Reported measurements

By experiment, one obtains for Nd5Sb3 (D8_8, P63/mcm, 16 atoms per cell) a volume of the conventional unit cell of 472 Å³. Measurements on EuSe (cubic, Fm-3m, Z = 4, 298.15 K) yield a volume of the conventional unit cell of 238 Å³. By experiment, one obtains for Ca3Nb4O12F2 (P4332, 84 atoms per cell, diffraction) a volume of the conventional unit cell of 1140 Å³. By experiment, one obtains for Ti(SnO2)2 (P42/mbc, 28 atoms per cell, X-ray diffraction) a volume of the conventional unit cell of 427 Å³.